Calculations on monoclinic CrAg2NaCl6 (space group P21/c) with r²SCAN+U yield a convex hull distance ΔE_hull of 22 meV atom⁻¹ and a density of 3.83 g/cc.
With r²SCAN+rVV10, we obtain for trigonal W3Te2Se4 (space group P3m1) a convex hull distance ΔE_hull of 50 meV atom⁻¹, an atomisation energy per atom of 4.95 eV/atom, a density of 9.04 g/cc and a SOC-corrected formation energy of -0.371 eV/atom.
Calculations on monoclinic Mg3Si4O12 (space group Cc) with r²SCAN+rVV10 yield a convex hull distance ΔE_hull of 118 meV atom⁻¹, an atomisation energy per atom of 5.93 eV/atom and a density of 2.74 g/cc.
Calculations on Rb2N2Cl (space group C2/m) with r²SCAN+rVV10 yield a convex hull distance ΔE_hull of 13 meV atom⁻¹, an atomisation energy per atom of 3.56 eV/atom and a density of 2.89 g/cc.
Calculations on MgAtBr (space group C2/m) with r²SCAN+rVV10 yield a convex hull distance ΔE_hull of 18 meV atom⁻¹, a density of 5.41 g/cc and a SOC-corrected formation energy of -1.241 eV/atom.
With r2SCAN, we obtain for Sr2AcBiO6 (space group P21/c) a convex hull distance ΔE_hull of 10 meV atom⁻¹, an atomisation energy per atom of 5.20 eV/atom, a density of 7.14 g/cc and a SOC-corrected formation energy of -2.508 eV/atom.
With r²SCAN+rVV10, we obtain for trigonal ZrKCsCl6 (space group P-31c) a convex hull distance ΔE_hull of 77 meV atom⁻¹, an atomisation energy per atom of 4.01 eV/atom and a density of 2.47 g/cc.
Calculations on triclinic C16H12BrNO5S (space group P-1) with r²SCAN+rVV10 yield a convex hull distance ΔE_hull of 287 meV atom⁻¹, an atomisation energy per atom of 5.09 eV/atom and a density of 1.80 g/cc.
With r²SCAN+U, we obtain for orthorhombic NpTlCs2Cl6 (space group Pmmn) a convex hull distance ΔE_hull of 34 meV atom⁻¹ and a density of 3.87 g/cc.
Calculations on MgCo4O8 (space group C2) with r²SCAN+U yield a convex hull distance ΔE_hull of 94 meV atom⁻¹ and a density of 5.00 g/cc.
As measured, Sb2Se3 (Pnma) has a cohesive energy of 2.82 eV per atom (heats of formation), a density of 5.81 g/cm³ (orthorhombic) and a formation enthalpy of -128 kJ/mol (at 298.15 K, by direct synthesis calorimetry). With r²SCAN+rVV10, we obtain for orthorhombic Sb2Se3 a convex hull distance ΔE_hull of 0.0 meV atom⁻¹, an atomisation energy per atom of 3.03 eV/atom, a density of 5.74 g/cc and a SOC-corrected formation energy of -0.281 eV/atom.
With r²SCAN+U, we obtain for orthorhombic U2RbO6 (space group Imma) a convex hull distance ΔE_hull of 39 meV atom⁻¹ and a density of 6.22 g/cc.
With r²SCAN+U, we obtain for cubic PuYK2O6 (space group Fm-3m) a convex hull distance ΔE_hull of 0.0 meV atom⁻¹ and a density of 5.51 g/cc.
Calculations on trigonal Mg2BaCs3Br9 (space group P-3m1) with r²SCAN+rVV10 yield a convex hull distance ΔE_hull of 58 meV atom⁻¹, an atomisation energy per atom of 3.44 eV/atom and a density of 4.08 g/cc.
With r²SCAN+U+rVV10, we obtain for monoclinic V3LiOF11 (space group P21) a convex hull distance ΔE_hull of 32 meV atom⁻¹ and a density of 3.39 g/cc.
With r²SCAN+rVV10, we obtain for Tl2PbCu2Br6 (space group C2/m) a convex hull distance ΔE_hull of 81 meV atom⁻¹, an atomisation energy per atom of 2.96 eV/atom, a density of 5.83 g/cc and a SOC-corrected formation energy of -0.636 eV/atom.
With r²SCAN+rVV10, we obtain for triclinic C13H18N4O2S (space group P-1) a convex hull distance ΔE_hull of 223 meV atom⁻¹, an atomisation energy per atom of 4.61 eV/atom and a density of 1.36 g/cc.
Calculations on triclinic C8H20AlN3 (space group P-1) with r²SCAN+rVV10 yield a convex hull distance ΔE_hull of 210 meV atom⁻¹, an atomisation energy per atom of 4.08 eV/atom and a density of 1.20 g/cc.
Calculations on Tl3Ho2PuS6 (space group C2/m) with r²SCAN+rVV10 (remark: 4f levels left out) yield a convex hull distance ΔE_hull of 1 meV atom⁻¹, a density of 7.37 g/cc and a net magnetic moment excluding 4f moments of 0.00 μB per formula unit.
With r²SCAN+U+rVV10, we obtain for TiVBr6 (space group P-31m) a convex hull distance ΔE_hull of 20 meV atom⁻¹ and a density of 4.22 g/cc.
With r2SCAN, we obtain for monoclinic RhMgCa2O6 (space group P21/c) a convex hull distance ΔE_hull of 23 meV atom⁻¹, an atomisation energy per atom of 5.03 eV/atom and a density of 4.43 g/cc.
Calculations on rhombohedral PaFeNi2O6 (space group R3) with r²SCAN+U yield a convex hull distance ΔE_hull of 85 meV atom⁻¹, a density of 7.33 g/cc and a SOC-corrected formation energy of -2.239 eV/atom.
Calculations on rhombohedral AuSiP (space group R3m) with r2SCAN yield a convex hull distance ΔE_hull of 0.0 meV atom⁻¹, an atomisation energy per atom of 4.06 eV/atom, a density of 6.98 g/cc and a SOC-corrected formation energy of -0.233 eV/atom.
Measurements on HfO2 (phase not stated) find a cohesive energy of 7.815 eV per atom (heats of formation) and a formation enthalpy of -1113.5 kJ/mol (298 K). Measurements on HfO2 (tetragonal, P42/nmc) find a density of 10.1 g/cm³. Calculations on ferroelectric orthorhombic HfO2 with r2SCAN yield a convex hull distance ΔE_hull of 20 meV atom⁻¹, an atomisation energy per atom of 7.80 eV/atom, a density of 10.47 g/cc and a SOC-corrected formation energy of -3.776 eV/atom.